Calculated properties

Within r²SCAN, the (101) surface of GeMoO4 (I41md) is found to have a surface formation energy of 0.92 J/m². Within r²SCAN, a (010)-oriented surface of CaNiGa<sub>2</sub> (No. 63) (outermost layer Ca, subsurface 2 Ga) is found to have a mean of the two principal surface stresses (tension positive) of 0.1 N/m. Within GGA-PBEsol, YTaN2O (P4mm) (remark: doubtful: it relaxed to a cell whose proportions differ from the given one's by over 8%) is found to have a computed band-gap energy of 0.93 eV. As measured, YTaN2O (alloy, Pnma) has a band gap of 2.1 eV (diffuse reflectance). NdZnSbO (No. 129) was studied in r²SCAN, where its Sb NQCC (absolute value) equals 54.3 MHz and its highest pure quadrupole resonance frequency of antimony equals 16.3 MHz. Within r²SCAN, ScZrS (P4/nmm) is found to have a 3d orbital population per Sc atom (occupied states) of 1.8, a barycentre of the filled part of the Sc 3d band referenced to the Fermi energy of -2.72 eV, a 4d orbital population per Zr atom (occupied states) of 3.2, a barycentre of the filled part of the Zr 4d band referenced to the Fermi energy of -1.19 eV, a 3p orbital population per S atom (occupied states) of 4.8 and a barycentre of the filled part of the S 3p band referenced to the Fermi energy of -5.00 eV. Within r2SCAN+U, Ca2Fe2O5 (Pnma) is found to have a phonon free energy at 50 K of 61 meV/atom, a phonon free energy at 100 K of 59 meV/atom, a phonon free energy at 200 K of 50 meV/atom, a phonon free energy at 298 K of 34 meV/atom, a phonon free energy at 600 K of -56 meV/atom and a phonon free energy at 1000 K of -230 meV/atom. Sr<sub>2</sub>ZrGeO<sub>6</sub> (No. 225) was studied in r2SCAN0, where its computed largest E<sub>g</sub> near the Fermi energy equals 7.150 eV and its computed energy gap between occupied and unoccupied states equals 7.150 eV. FrCsAt<sub>2</sub> (No. 123) was studied in DFT-LDA, where its computed band-gap energy equals 2.40 eV. Within r²SCAN, Th<sub>2</sub>CuSi<sub>3</sub> (No. 187) is found to have a mean Bader charge on thorium atoms of 1.68 e, a mean Bader charge on copper atoms of -0.69 e and a mean Bader charge on silicon atoms of -0.89 e. Within r²SCAN, Cr<sub>2</sub>MnFeAl<sub>2</sub> (No. 99) is found to have a largest local spin moment inside an integration sphere of 3.62 μB. Within r2SCAN+rVV10, Bi<sub>4</sub>In<sub>2</sub>S<sub>9</sub> (No. 165) is found to have a specific heat (300 K) of 0.264 J/g·K. P-type transport in BiRhSe (No. 198) was studied in HSE06+SOC, where its Seebeck coefficient (1e+18 cm⁻³ doping, 600 K) equals 413 uV/K, its Seebeck coefficient (1e+19 cm⁻³ doping, 600 K) equals 409 uV/K, its Seebeck coefficient (1e+20 cm⁻³ doping, 600 K) equals 225 uV/K and its Seebeck coefficient (1e+21 cm⁻³ doping, 600 K) equals 85 uV/K. Sr2Zn2In3 (Cmcm) was studied in r²SCAN, where its absorption cross section per unit volume of a small sphere in water from 400 to 700 nm equals 17 μm²/μm³ and its absorption cross section per unit volume of a small sphere in water from 700 to 1350 nm equals 5.9 μm²/μm³. Within r2SCAN+rVV10, the tetragonal BaTiO<sub>3</sub> (100)/hexagonal BaAgP (10-10) interface is found to have a shortest interatomic distance across the interface of 2.16 Å. Within GGA-PBEsol, Ba<sub>4</sub>Ni (No. 43) is found to have a computed band-gap energy of 0.00 eV. Nb<sub>5</sub>Ir (No. 65) was studied in r²SCAN, where its formation energy per atom equals -0.30 eV atom⁻¹. A Si dopant on a Zn site in wurtzite zinc(II) oxide was studied in HSE (remark: shallow levels aren't counted), where its sole stable charge state q equals 2 e. NaZn(OH)<sub>3</sub>·3H<sub>2</sub>O (No. 2) was studied in r2SCAN+rVV10, where its 24 component of the elastic stiffness tensor in Voigt notation equals -5.3 GPa, its 25 component of the elastic stiffness tensor in Voigt notation equals 2.1 GPa, its 26 component of the elastic stiffness tensor in Voigt notation equals -5.9 GPa, its 34 component of the elastic stiffness tensor in Voigt notation equals -5.3 GPa, its 35 component of the elastic stiffness tensor in Voigt notation equals 5.6 GPa and its 36 component of the elastic stiffness tensor in Voigt notation equals -1.9 GPa. Ti<sub>7</sub>Pd<sub>9</sub>Sb<sub>9</sub> (No. 5) was studied in r²SCAN (remark: the magnetic order is undecided), where its net magnetic moment μ equals 0.03 Bohr magnetons per atom. Within r²SCAN, Zr5Co4Ru (P4/mmm) is found to have an electric field gradient V<sub>zz</sub> at Ru of 0.54 ×10²¹ V/m², a Ru quadrupolar asymmetry parameter η<sub>Q</sub> of 0.00, a Ru NQCC (absolute value) of 5.95 MHz and a highest pure quadrupole resonance frequency of ruthenium of 1.79 MHz. Within r2SCAN+rVV10, P at infinite dilution in PtTe (No. 166) (remark: it replaces Te; with a chemical potential of -0.73 eV for the replaced atom) is found to have an E<sub>sol</sub> relative to the pure solute element of -0.43 eV. Within r²SCAN, InAlP<sub>2</sub> (No. 156) (-1.5% uniaxial strain along [0001]) is found to have an E<sub>strain</sub> of 2.436 meV/atom and a uniaxial normal stress (compression negative) of -2.248 GPa. Ba(BF<sub>4</sub>)F (No. 31) was studied in r2SCAN shifted to the HSE06 gap, where its refractive index at 589 nm for light polarized along a equals 1.47, its refractive index at 589 nm for light polarized along b equals 1.46 and its index of refraction for c-polarized light (589 nm) equals 1.47. Within r²SCAN, NiAs-type IrSb (+2.4% uniaxial strain along [1-100]) is found to have a volume per atom of 19.7 Å³ per atom.